Computed values

[PBEsol+SOC] CoPd5 (space group R32), -3% biaxial strain in the (0001) plane: magnetization M = 0.61 μB/atom
[r2SCAN] BiInAl2S6 (space group C2/c): energy spacing of the two uppermost valence bands = 0.22 eV
[r2SCAN] rhombohedral NbBa₃KO₆ (space group R-3c), at T = 600 K: frequency at 50% cumulative lattice thermal conductivity for 100 nm grains = 49 1/cm, frequency at 90% cumulative lattice thermal conductivity for 100 nm grains = 250 1/cm
[r2SCAN+rVV10] tetragonal LiKTe (space group P4/nmm) (remark: without LO-TO splitting): top zone-centre optical mode = 337 1/cm
[r2SCAN] orthorhombic Zn₉Mg₂Ca₃ (space group Immm): mass density = 4.68 g/cm^3, decomposition energy (negative if stable) = 6 meV per atom, cohesive energy = 1.90 eV per atom, electronic density of states at the Fermi level N(EF) = 0.35 per eV per atom
[r2SCAN+rVV10 with HSE06 band edges] Si (110)/RuTe₂ (100) heterojunction, fit 2: valence band offset ΔEv (positive if lower in RuTe₂) = 0.660 eV, conduction band offset ΔEc (positive if lower in RuTe₂) = 1.07 eV
[r2SCAN] SrAcCuO4 (space group Cmcm): mean Cu spin magnetic moment including the spin polarization it induces = 1.18 Bohr magnetons
[r2SCAN] MnCuAl2 (space group P4/mmm): imaginary part of the interband dielectric function at 0.5 eV = 49, imaginary part of the interband dielectric function at 0.75 eV = 44, imaginary part of the interband dielectric function at 1 eV = 43, imaginary part of the interband dielectric function at 1.25 eV = 34, imaginary part of the interband dielectric function at 1.5 eV = 29, imaginary part of the interband dielectric function at 2 eV = 26
[HSE06] beta-cristobalite SiO₂ (space group I-42d), +0.8% biaxial strain parallel to (001): theoretical energy band gap = 7.54 eV [experiment: unstrained SiO2 (amorphous, fused silica): band gap 8.7 eV]
[HSE06] perovskite FeMn₂SbO₆: theoretical direct band gap = 2.26 eV
[r2SCAN+rVV10 with HSE06 band edges] chalcopyrite CdGeAs₂, Ge-on-Cd antisite (remark: further charges may be stable): unpaired-electron count n_unp at a net charge of +2 = 0.00, unpaired-electron count n_unp at a net charge of +1 = 1
[r2SCAN with HSE06 band edges] TlTaS3 (space group Pnma), Ta vacancy (remark: further charges may be stable): zero-phonon energy for hole capture at a centre of charge 0 = 0.62 eV, classical hole capture barrier (q = 0) = 0.01 eV
[r2SCAN] orthorhombic PtNa₂O₂ (space group Immm): energy spacing of the two uppermost valence bands = 1.03 eV
[AM05] CaIrO3-type Ga₂O₃: theoretical minimum direct band gap = 1.435 eV [experiment: Ga2O3 (β, monoclinic, C2/m): smallest direct gap 4.76 eV]
[r2SCAN+U] monoclinic MoHfO₄ (space group C2/m), at T = 600 K: median heat-carrier speed in the least thermally conductive direction = 2.6 km s⁻¹, median lifetime of heat-carrying phonons along the direction of lowest thermal conductivity = 7.4 ps
[r2SCAN+rVV10] hexagonal Al₂Sr₄Sb₂Te₃ (space group P6₃/mmc): mass density = 4.63 g/cm^3, decomposition energy (negative if stable) = 46 meV per atom, cohesive energy = 3.90 eV per atom
[HSE06] triclinic NiCu₃O₅ (space group P-1): magnetization M = 0.00 μB/atom
[r2SCAN+rVV10] orthorhombic Sn₂Ba₃O₇ (space group Cmmm): theoretical energy band gap = 2.59 eV
[r2SCAN+rVV10] Ir (110)/BaPd (010) interface: ideal work of separation (W_sep) = 2.44 J/m^2, shortest interatomic distance across the interface = 2.63 Å, contact potential difference V_CPD = 2.96 eV
[r2SCAN] tetragonal GaNi₆Mo (space group P4/mmm): 4d-projected local density of states at the Fermi level per eV per molybdenum atom = 1.96, 3d-projected local density of states at the Fermi level per eV per nickel atom = 0.63, 4s-projected local density of states at the Fermi level per eV per gallium atom = 0.013, 4p-projected local density of states at the Fermi level per eV per gallium atom = 0.41
[r2SCAN] trigonal Cu₃Ru₆Sb₈ (space group P-3m1): principal component of the electric field gradient at the copper site = -5.37 ×10²¹ V/m², ηQ(Cu) = 0.29, modulus of the copper nuclear quadrupole coupling e²Qq/h = 28.6 MHz, highest pure quadrupole resonance frequency of copper = 14.5 MHz
[r2SCAN+rVV10] C13H14BrNO4 (space group C2): energy above the ground-state hull = 332 meV per atom, cohesive energy = 4.75 eV per atom, mass density = 1.67 g/cm^3
[r2SCAN] tetragonal Sn₇Ir₅ (space group I4mm): atomic volume = 19.9 Å3/atom
[r2SCAN] hexagonal Ni₆MgSi₆ (space group P6/mmm): percent expansion of the a axis for 1% volume expansion = 0.39, percentage lattice strain Δc/c at 1% volume dilatation = 0.23
[PBEsol+SOC] hexagonal Co₂Ru₃W (space group P-6m2): theoretical energy band gap = 0.00 eV
[r2SCAN+rVV10] monoclinic PaIn₃Pb₂Se₆ (space group C2/m): theoretical energy band gap = 1.00 eV
[r2SCAN+DMFT at 600 K with a fixed double counting] hexagonal Zn₂Ni₃Ca (space group P6/mmm): magnetic-ion contribution to the states at the poorer edge of the DMFT gap (0 if there is no gap or a wide band sets it) = 0.00 %
[r2SCAN] tetragonal VTi₂Zr (space group P4/mmm): absorption cross section per unit volume of a small sphere in water from 400 to 700 nm = 13 μm²/μm³, absorption cross section per unit volume of a small sphere in water from 700 to 1350 nm = 5.7 μm²/μm³
[PBEsol] tetragonal Mo₄W₂Nb (100) surface (space group I4mm), d_slab = 4.7 Å: DOS within ~0.2 eV of EF = 1.432 states/eV per atom
[r2SCAN] monoclinic MoTbO₄F (space group P2₁/c): position of the strongest infrared absorption band = 733 1/cm, IR intensity of the most intense mode = 1240 km/mol, IR intensity summed over all modes = 5048 km/mol, highest LO frequency of the IR-active modes = 995 1/cm
[HSE06] monoclinic Al₂SrO₄ (space group C2): theoretical energy band gap = 5.89 eV [experiment: Al2SrO4 (P21): optical gap 6.5 eV (onset of fundamental absorption in VUV spectra)]
[r2SCAN + SOC] orthorhombic Nb₂MgO₄ (space group Pbcm), holes: S (600 K, doping 1e+18 cm⁻³) = 547 μV K⁻¹, S (600 K, doping 1e+19 cm⁻³) = 350 μV K⁻¹, S (600 K, doping 1e+20 cm⁻³) = 168 μV K⁻¹, S (600 K, doping 1e+21 cm⁻³) = 53 μV K⁻¹